DFT-r2SCAN run on Gd3CuAl3Ge2 (P-62m) finished: plasma frequency = 2.62 eV, rms Fermi velocity = 3.71 ×10⁵ m/s, resistivity times mean free path = 27.9 ×10⁻¹⁶ Ω m², lowest plasma frequency = 2.44 eV, highest plasma frequency = 2.70 eV, resistivity times mean free path along best axis = 26.4 ×10⁻¹⁶ Ω m²
r²SCAN with spin–orbit coupling run on FeCo3Pt4 (#51) finished: magnetic anisotropy constant = 4.17 MJ/m³, magnetic anisotropy energy = 0.70 meV per magnetic atom, magnetic anisotropy field = 8.9 T, magnetic hardness parameter = 1.94, bound on the energy product = 277 kJ/m³, spin magnetisation = 1.18 T
DFT-r2SCAN run on Ba2Pd4ZnSn3 (#115) finished: mean Bader basin volume (Ba) = 26.1 Å³, mean Bader basin volume (Pd) = 24.0 Å³, mean Bader basin volume (Zn) = 17.6 Å³, mean Bader basin volume (Sn) = 24.0 Å³
DFT-PBEsol run on Fe2Pt2Ni5 (#12), (0 0 1)-oriented surface, film 6.2 angstroms in thickness finished: net moment = 1.11 μB per atom
DFT-r2SCAN run on NaGa(SeO3)2 (#62) finished: volume = 13.0 Å³ per atom [expt.: volume = 12.87 Å³/atom (173 K, diffraction)]
DFT-HSE06 run on HfZrO4 (#7), tantalum–vacancy complex (Ta_Hf–V_Hf), alloy in an ordered configuration (remark: Ta_Hf–v_Hf(-5) may not be converged) finished: net spin moment (charge -5) = 0 μB
r²SCAN+U run on Ba2YWO6 (C2/m) (remark: without LO-TO splitting) finished: top optical phonon = 818 cm⁻¹
r²SCAN with spin–orbit coupling run on PdF4 (#43), electrons (remark: The undoped crystal's own electrons and holes change the coefficient by 10 μV/K or more up to 10¹⁹ per cm³ at 900 K, and the second set's often at heavier doping and lower temperature too. Those values hang on the gap, and on giving electrons and holes the same relaxation time. r2SCAN usually makes a gap too narrow. HSE06 gives these bands a gap of 2.97 eV; The electrons are so heavy that they may hop rather than move in bands, which the calculation assumes) finished: highest power factor over relaxation time (300 K) = 18 ×10¹⁰ W/(m K² s), highest power factor over relaxation time (600 K) = 20 ×10¹⁰ W/(m K² s), highest power factor over relaxation time (900 K) = 20 ×10¹⁰ W/(m K² s)
DFT-PBEsol run on MgZr3Co2 (#123), (1 1 0)-oriented surface, film 4.3 angstroms in thickness finished: surface energy = 1.36 J/m²
PBEsol+U run on gamma-Ti3O5 (remark: without LO-TO splitting) finished: top optical phonon = 739 cm⁻¹
r²SCAN+rVV10 run on half-Heusler LaPtBi (#216) finished: electrons per atom (filled shells, La 5d) = 2.2, band centre from the Fermi level (filled shells, La 5d) = -2.57 eV, electrons per atom (filled shells, La 4f) = 0.2, band centre from the Fermi level (filled shells, La 4f) = -2.45 eV, electrons per atom (filled shells, Pt 5d) = 9.0, band centre from the Fermi level (filled shells, Pt 5d) = -3.22 eV
TASK run on NaBaVF6 (P312), +1% biaxial strain in the (0001) plane, other dimensions held finished: largest spin moment on one atom = 1.973 μB
DFT-r2SCAN run on Mg3Pt2 (#164) finished: energy of formation = -0.75 eV per atom
r²SCAN+rVV10 run on Ba2SbAs2 (P4/mbm) finished: unscreened plasma energy of free electrons = 2.55 eV, least unscreened plasma energy over polarisations = 2.22 eV, lowest plasmon = 11.36 eV, sunlight absorbed by an opaque piece = 55 %, daylight through a 10 nm film = 34 %, width of hyperbolic range = 0.00 eV
DFT-r2SCAN run on Ti2Co2Pd (#127) finished: bulk modulus = 166 GPa
DFT-HSE06 run on Cu6MnO8 (#225) finished: theoretical band gap = 0.00 eV
r²SCAN with spin–orbit coupling run on Rb2S2 (#189), electrons finished: Seebeck coefficient at 900 K (doping 1e+18 per cm³) = -641 μV/K, Seebeck coefficient at 900 K (doping 1e+19 per cm³) = -444 μV/K, Seebeck coefficient at 900 K (doping 1e+20 per cm³) = -257 μV/K, Seebeck coefficient at 900 K (doping 1e+21 per cm³) = -120 μV/K
r²SCAN+rVV10 run on RbLaHgS3 (#63) finished: mean Bader charge (Rb) = 0.84 e, mean Bader charge (La) = 1.92 e, mean Bader charge (Hg) = 0.37 e, mean Bader charge (S) = -1.04 e
r²SCAN+rVV10 run on C13H18BrNO2 (#2) finished: shear modulus = 6.3 GPa, Young's modulus = 16.2 GPa, Poisson ratio = 0.29, density = 1.59 g/cm³, hydrostatic bulk modulus = 11.9 GPa, universal anisotropy index = 2.8
r²SCAN+rVV10 run on C2H18N18 (#2) finished: mean electron mass = 11.00 electron masses
r²SCAN+D3 run on marshite (CuI) finished: longitudinal speed of sound = 3.39 km/s, transverse speed of sound = 1.63 km/s, Debye temperature = 180 K [expt.: longitudinal speed of sound = 2.797 km/s (zincblende, single crystal, 300 K, Hill average of single-crystal constants, ultrasonic pulse), Debye temperature = 181 K (zincblende)]
DFT-r2SCAN run on SrCu5Ga2 (#71) finished: mean Bader basin volume (Sr) = 17.9 Å³, mean Bader basin volume (Cu) = 15.5 Å³, mean Bader basin volume (Ga) = 17.2 Å³
HSE06+D3 run on C7H8Cl2O4 (C2), at 8 GPa finished: volume = 8.6 Å³ per atom [expt.: C7H8Cl2O4 (C2) at ambient pressure: volume = 11.42 Å³/atom (100 K, diffraction)]
MACE-MPA-0 (machine-learned potential) run on Ge5Si5C4 (#160), external pressure of 2 GPa finished: volume = 15.1 Å³ per atom
r²SCAN+rVV10 run on Mg3Te2Se (#9), self-trapped electron (remark: no self-trapped carrier was found) finished: trapping energy = 0.00 eV
DFT-r2SCAN run on Zr5Cu4Al (#123) finished: states at the Fermi level per eV per atom of its element (Zr 4d) = 0.90, states at the Fermi level per eV per atom of its element (Cu 3d) = 0.12, states at the Fermi level per eV per atom of its element (Al 3p) = 0.15
DFT-HSE06 run on NiCuAu (C2/m) finished: sizes of the largest moments within atomic spheres (Ni) = 0.96 μB
rVV10 run on RTP (RbTiO(PO4)) finished: elastic constant C33 = 158 GPa, elastic constant C44 = 52.1 GPa, elastic constant C66 = 43.9 GPa
DFT-r2SCAN run on Ge3N4 (#220) finished: electrons per atom (filled shells, Ge 4s) = 0.8, band centre from the valence band top (filled shells, Ge 4s) = -10.14 eV, electrons per atom (filled shells, Ge 4p) = 1.2, band centre from the valence band top (filled shells, Ge 4p) = -4.87 eV, electrons per atom (filled shells, N 2p) = 4.4, band centre from the valence band top (filled shells, N 2p) = -3.57 eV
strained cells' stresses (r²SCAN+rVV10) run on LiInS2 (Pna21) finished: longitudinal modulus, as AMSET was given it = 66 GPa
DFT-r2SCAN run on InCr3Se3 (#176) finished: mean Bader charge (In) = 0.66 e, mean Bader charge (Cr) = 0.82 e, mean Bader charge (Se) = -1.04 e
DFT-r2SCAN run on W3CrB4 (#44), +1.5% [100] uniaxial strain, lateral dimensions fixed finished: density of states within about 0.2 eV of the Fermi level = 0.411 states/eV per atom, energy relative to the unstrained cell = 3.875 meV/atom, uniaxial stress, positive in tension = 8.356 GPa